Calculations on MgPtSc₂ [P4/mmm] with DFT (r2SCAN) yield an electric field gradient V_zz at Sc of 1.04 ×10²¹ V/m², a Sc quadrupolar asymmetry parameter η_Q of 0.00, a magnitude of the Sc quadrupole coupling constant of 5.52 MHz, a highest ν_NQR(Sc) of 1.18 MHz, an electric field gradient V_zz at Mg of 0.89 ×10²¹ V/m² and a Mg quadrupolar asymmetry parameter η_Q of 0.00.
With DFT (r2SCAN), we obtain for cubic indium zinc sulfide [Fd-3m] a S quadrupolar asymmetry parameter η_Q of 0.00, a magnitude of the S quadrupole coupling constant of 6.91 MHz and a highest ν_NQR(S) of 3.46 MHz.
With DFT (r2SCAN), we obtain for barium metaphosphate [P2₁2₁2₁] (for T = 300 K) a third- to second-order force ratio F_3/F_2 in percent at classical thermal displacements of 13, a percent 4-phonon contribution to τ⁻¹ of heat-carrying phonons of 12 and a percentage contribution of tunneling to thermal conductivity of 14.
Calculations on K₃S₈Sc₃U [R-3m] with r²SCAN+rVV10 yield a nearest-neighbour bond length d(Sc–S) of 2.60 Å, a nearest-neighbour bond length d(U–S) of 2.70 Å and a nearest-neighbour bond length d(K–S) of 3.16 Å.
With r²SCAN+rVV10, we obtain for germanium(II) bromide [Pnma] a mean atomic volume of 32.8 Å³/atom. As measured, GeBr2 (P21/c) has a volume of 30.49 Å³/atom (diffraction).
With rVV10, we obtain for C₁₂H₃₆Cl₁₂O₆S₆Tc₃ [P-1] (3 GPa) (remark: doubtful) a CBM effective mass of 4.77 m_0.
With DFT (r2SCAN), we obtain for RuNiCu [P4mm] (on the lattice of CoNiCu) a DOS near E_F (about ±0.2 eV) of 1.026 states/eV per atom.
Calculations on C₁₁H₂₀Cl₂GeN₂ [Cc] with r²SCAN+rVV10 yield a mean atomic volume of 9.7 Å³/atom.
With DFT (r2SCAN), we obtain for a random alloy of Y0.238La0.762OF [P4/nmm] an E_f of -4.15 eV atom⁻¹.
Calculations on AuLi₈ [I4/mmm] with DFT (r2SCAN) yield an E_f of -0.17 eV atom⁻¹.
With RPA@r²SCAN, we obtain for Pd₂SbSc [Immm] an E_f of -0.91 eV atom⁻¹.
Calculations on molybdenum oxide dibromide [C2/m] (6 GPa) with GAM yield a DOS near E_F (about ±0.2 eV) of 0.376 states/eV per atom.
With DFT (r2SCAN), we obtain for DyNi₁₀Si₂ [P4/nmm] a bulk modulus B of 183 GPa.
Calculations on AsCu₄LaP₂ [P4/nmm] with DFT (r2SCAN) yield a minimum P–P interatomic distance of 2.29 Å, a nearest-neighbour bond length d(Cu–P) of 2.41 Å, a nearest-neighbour bond length d(Cu–As) of 2.46 Å and a nearest-neighbour bond length d(La–P) of 3.09 Å.
With hybrid DFT (HSE06), we obtain for BrIPdTe [P-1] a calculated minimum direct band gap of 1.26 eV, a calculated E_g (with SOC) of 0.76 eV and a calculated lowest direct bandgap including spin-orbit interaction of 1.24 eV.
With r²SCAN shifted to the HSE06 gap, we obtain for InS₆Tb₃ [Pnnm] an index of refraction along a at a wavelength of 589 nm of 2.84, a n_b(589 nm) of 2.98 and a refractive index along the c axis at 589 nm of 2.87.
Calculations on In0.25Al0.75As0.3125P0.6875/Al0.375Ga0.625As on GaAs(001) with HSE06 with spin–orbit coupling yield an electron barrier from In₀.₂₅Al₀.₇₅As₀.₃₁₂₅P₀.₆₈₇₅ into Al₀.₃₇₅Ga₀.₆₂₅As of 0.261 eV, a hole barrier from In₀.₂₅Al₀.₇₅As₀.₃₁₂₅P₀.₆₈₇₅ into Al₀.₃₇₅Ga₀.₆₂₅As of -0.477 eV, a calculated band gap of In₀.₂₅Al₀.₇₅As₀.₃₁₂₅P₀.₆₈₇₅ of 2.029 eV and a calculated band gap of Al₀.₃₇₅Ga₀.₆₂₅As of 1.812 eV.
With DFT (r2SCAN), we obtain for IrRhTaV [I-4m2] a maximum integrated spin magnetization within an atomic sphere of 1.47 μB.
With DFT (r2SCAN), we obtain for Cu₂La₅Sn [I4/mcm] a net magnetization of 0.057 T and a spin polarization at E_F of 3 %.
Calculations on Sr2CaAl2Ge2 [Immm] with DFT (r2SCAN) yield a plasma frequency of 2.34 eV, a v_F,rms of 4.51 ×10⁵ m/s, a ρ·λ of 43.1 ×10⁻¹⁶ Ω m², a lowest plasma frequency ω_p of 0.77 eV, a maximum plasma frequency of 2.89 eV and a product of bulk resistivity and mean free path (ρ_0λ) along the optimal axis of 25.6 ×10⁻¹⁶ Ω m².
With DFT (r2SCAN), we obtain for C₃Ge₂Nb₂Ta₂ [P-3m1] an E_f of -0.49 eV atom⁻¹.
With optB88-vdW, we obtain for AlCuMg₃PdY₃ [P3] a DOS near E_F (about ±0.4 eV) of 0.733 states/eV per atom.
Calculations on AlLa₂ [Pnma] with DFT (r2SCAN) yield an interband imaginary permittivity ε″ at 0.5 eV of 59, an interband imaginary permittivity ε″ at 0.75 eV of 47, an interband imaginary permittivity ε″ at 1 eV of 50, an interband imaginary permittivity ε″ at 1.25 eV of 38, an interband imaginary permittivity ε″ at 1.5 eV of 34 and an interband imaginary permittivity ε″ at 2 eV of 26.
Calculations on As on the S site in LaPS [Pnma] (4c (0.01, 0.25, 0.31)) with r²SCAN with HSE06 band edges yield an ε(1+/0) − E_v of 0.22 eV, an E_c − ε(1+/0) of 0.52 eV, an ε(0/1−) − E_v of 0.28 eV and an E_c − ε(0/1−) of 0.46 eV.
With hybrid DFT (HSE06), we obtain for V6MnCo [Cmmm] (P4/mmm order) a DOS near E_F (about ±0.4 eV) of 0.645 states/eV per atom.
Calculations on B2 RuSc [Pm-3m] with BEEF-vdW yield a lattice parameter a of 3.217 Å. In the lab, it shows a = 3.203 Å (experimental lattice constant quoted from earlier work).
Calculations on Br₆InNiTl [P312] with r²SCAN+U+rVV10 yield a Ni-projected spin moment magnitude from a calculation with spin-orbit coupling of 1.64 μB.
Calculations on Ba₂ZrS₄(001) covered by Ta(100) with r²SCAN+rVV10 (remark: this method failed a lab check: work of separation) yield a work of separation of 1.49 J/m2.
Calculations on a Se monovacancy in MoSe₄W [P-6m2] (2g (0, 0, 0.37)) with DD-RSH-CAM yield an ε(0/1−) − E_v of 0.82 eV and an E_c − ε(0/1−) of 0.58 eV.
Calculations on NSnSr₃ [C2/m] with r²SCAN+rVV10 yield an electric field gradient V_zz at Sn of 26.7 ×10²¹ V/m² and a Sn quadrupolar asymmetry parameter η_Q of 0.22.
With DFT (r2SCAN), we obtain for ScY [Pnma] an electronic DOS at the Fermi energy of 0.87 per eV per atom.
Calculations on Ba₂Ca₁₅Sr₂ [R-3m] with DFT (r2SCAN) yield an E_f of 0.07 eV atom⁻¹.